Computed values

We ran r2SCAN on Sr₃Mg₂Al₇ (#166) and found that its calculated band-gap energy is 0.00 eV.
We ran HSE06 on BaMo₆Se₆ (#174) and found that its calculated band-gap energy is 0.00 eV.
We ran HSE06 on Mg₂CdWO₆ (#146) and found that its calculated band-gap energy is 4.24 eV.
We ran HSE06 on BaTiS4 (C2/c) and found that its calculated band-gap energy is 2.20 eV.
We ran HSE06 on ordered Cs₀.₅Rb₀.₅PbSb (#156) and found that its calculated band-gap energy is 0.68 eV.
We ran BEEF-vdW on La2YSc (R3m) and found that its calculated band-gap energy is 0.00 eV.
When Sr₂Bi₂O₂Te₃ (#12) is calculated with HSE06, the calculated band-gap energy is 1.25 eV.
We ran HSE06 on the (110) MgPtNiAl surface (#216) (12.8 Å film) and found that its calculated band-gap energy is 0.00 eV.
When the (11-20) surface of RaWF6 (R-3m) (7.6 Å film) is calculated with HSE06, the calculated band-gap energy is 1.52 eV.
When AuSeO3 (P21/m) is calculated with AM05, the calculated band-gap energy is 0.00 eV.
When Ba₂In₂Se₅ (#61) is calculated with SCAN, the calculated band-gap energy is 1.86 eV.
When ordered In₀.₅Al₀.₅P₀.₂₅Sb₀.₇₅ (#115) is calculated with DD-PBE0, the calculated band-gap energy is 0.84 eV.
When Ti4NbN4 (C2/m) is calculated with r2SCAN, the calculated band-gap energy is 0.00 eV.
When Ca(NH₂)₂ (calcium amide) (#14) is calculated with GW (G0W0 from r2SCAN), the calculated band-gap energy is 5.61 eV.
We ran HSE06 on Pr₂(CN₂)₃ (#12) (remark: 4f levels left out) and found that its calculated band-gap energy is 3.57 eV.
We ran r2SCAN+U on SrCa7Mn6Cr2O23 (P1) and found that its calculated band-gap energy is 0.46 eV.
When Ca₂YO₃ (#164) is calculated with HSE06, the calculated band-gap energy is 0.00 eV.
In the lab, unstrained GaSb (cubic, F-43m) shows a band gap of 0.7 eV (300 K). We ran HSE06 on cubic gallium antimonide (+1.2% biaxial strain in the (111) plane) and found that its calculated band-gap energy is 0.54 eV.
Experiment gives unstrained ScVO4 (I41/amd) an optical gap of 3.49 eV (77 K, lowest band of the luminescence excitation spectrum). When scheelite-type scandium vanadate (-2% biaxial strain in the (110) plane) is calculated with r2SCAN, the calculated band-gap energy is 2.53 eV.
When Pu₃SeBr₇ (#156) is calculated with HSE06, the calculated band-gap energy is 2.93 eV.
When MnCo2Al (Fm-3m) (-0.75% biaxial strain in the (001) plane) is calculated with PBEsol+SOC, the calculated band-gap energy is 0.00 eV.
When inverse spinel magnesium indium oxide (#74) is calculated with HSE06, the calculated band-gap energy is 2.97 eV.
We ran LDA on Ta₄Ni₃ (#191) and found that its calculated band-gap energy is 0.00 eV.
When ordered OsSi₀.₇₅Ge₀.₂₅ (#146) is calculated with GW (G0W0 from PBEsol), the calculated band-gap energy is 0.80 eV.